First-principles data

C10H14Cl6N4Sn (space group P-1) | DFT-HSE06 | calculated band-gap energy 3.48 eV
Sc3Zn2Ge (space group P-3m1) | DFT-PBEsol | calculated band-gap energy 0.00 eV
WMo3Se8 (space group P-6m2) | HSE06+D3 | calculated band-gap energy 1.43 eV
V0.25Ge0.75O2 (space group P42/mnm), statistically disordered mixed crystal | DFT-HSE06 | calculated band-gap energy 2.81 eV
TmTi2Pd9 (space group P4/mmm) | DFT-r2SCAN (remark: 4f levels left out) | calculated band-gap energy 0.00 eV
half-Heusler ScPtSb, (110)-plane biaxial strain: -1% | DFT-r2SCAN | calculated band-gap energy 0.70 eV
NaSi (space group C2/c) | DFT-HSE06 | calculated band-gap energy 1.63 eV
In0.933Y0.067N (space group P63mc), statistically disordered mixed crystal | DFT-HSE06 | calculated band-gap energy 0.95 eV
PdSnS4 (space group C2/m) | HISS+SOC | calculated band-gap energy 1.35 eV
BaAuGa11 (space group C2/m) | DFT-r2SCAN | calculated band-gap energy 0.00 eV
NbWVO9 (space group P3m1) | DFT-HSE06 | calculated band-gap energy 0.00 eV
Ag3PtSbTe4 (space group Pca21) | r2SCAN+rVV10 | calculated band-gap energy 0.00 eV
C15 TiCr2 | DFT-HSE06 | calculated band-gap energy 0.00 eV
MgCd2Zn3Te6 (space group Cm), (010)-plane biaxial strain: -2.25% | r2SCANh | calculated band-gap energy 1.93 eV
CaNiMnGe2 (space group I-4m2) | DFT-HSE06 | calculated band-gap energy 0.00 eV
CoTe2 (space group P63mc) | DFT-HSE06 | calculated band-gap energy 0.00 eV; vs lab value: CoTe2 (Pnnm): band gap = 0 eV (a metal, no gap)